triclinic Ru3As7P5 in P1, uniaxially strained by +3% along [010] by DFT (PBEsol) (remark: without LO-TO splitting) → maximum zone-center phonon frequency (no LO-TO splitting) 418 cm⁻¹
orthorhombic La3Rh2Sn7 in Cmmm by r2SCAN meta-GGA → shortest Rh–Sn bond length 2.58 Å, shortest La–Sn bond length 3.30 Å
amorphous Ta2O5, Co on Ta's site, mean over sites, Fermi level at the valence band's top, against fcc Co and bcc Ta by r2SCAN meta-GGA (remark: the same calculation in HSE06 failed its lab check; a learned potential made the glass) → formation energy of the defect with charge 0 9.26 eV, formation energy of the defect with charge -1 10.08 eV, formation energy of the defect with charge -2 11.33 eV, formation energy of the defect with charge -3 13.52 eV, formation energy of the defect with charge -4 17.53 eV
tetragonal LaMg8Pd4 in I4/mmm by r2SCAN meta-GGA → La 5d projected DOS at the Fermi level (states/eV per La atom) 1.94, La 4f projected DOS at the Fermi level (states/eV per La atom) 0.073, Pd 4d projected DOS at the Fermi level (states/eV per Pd atom) 0.16
rhombohedral MnIn2HfO6 in R3 by r2SCAN+U → modulus of rigidity (G) 62.1 GPa, Young's modulus E 166 GPa, Poisson's ratio ν 0.34, density 7.43 g cm⁻³, modulus of hydrostatic compression 167 GPa, universal anisotropy factor AU 0.26
monoclinic Sc2CrSi2 in C2/m by r2SCAN meta-GGA → ρλ product along the least favorable axis 61.8 ×10⁻¹⁶ Ω m²
tetragonal YCoFeGe2 in I-4m2 by r2SCAN meta-GGA → calculated electronic band gap 0.00 eV
B1 MgTe, under biaxial strain of +3% in the (111) plane by r2SCAN meta-GGA → mean atomic volume 27.4 Å³/atom; vs observed: unstrained MgTe (P63mc): volume = 32.42 Å³/atom (diffraction)
tetragonal Al2SbAs in I-42d by r2SCAN+rVV10 → shortest Al–As bond length 2.47 Å, shortest Al–Sb bond length 2.65 Å
orthorhombic AcHg2In in Cmcm by r2SCAN+rVV10, with independent particles → imaginary refractive index k of the film at 365 nm 2.60, Re(ñ) of the film at 365 nm 1.77
TaNbNiP in P21/m by r2SCAN meta-GGA → Ta 5d projected DOS at the Fermi level (states/eV per Ta atom) 0.49, Nb 4d projected DOS at the Fermi level (states/eV per Nb atom) 0.75, Ni 3d projected DOS at the Fermi level (states/eV per Ni atom) 0.53, P 3p projected DOS at the Fermi level (states/eV per P atom) 0.063
orthorhombic Bi12FeO20 in I222 by r2SCAN+U → formation energy relative to the convex hull 18 meV/atom, density 9.02 g cm⁻³, E_form (SOC) -1.210 eV/atom
BaCu2O4 in Fmmm by r2SCAN+U → mean atomic volume 15.7 Å³/atom
trigonal Mg2HgZnS4 in P3m1, P = 1 GPa by HISS → calculated electronic band gap 2.65 eV
rock salt PbPo, mobile holes (h⁺) by HSE06+SOC → S (300 K, doping 1e+18 cm⁻³) 68 μV/K, S (300 K, doping 1e+19 cm⁻³) 91 μV/K, S (300 K, doping 1e+20 cm⁻³) 104 μV/K, S (300 K, doping 1e+21 cm⁻³) 29 μV/K
Cs4PCl in R-3m by r2SCAN+rVV10 → formation energy relative to the convex hull 58 meV/atom, cohesive energy 2.28 eV/atom, density 3.50 g cm⁻³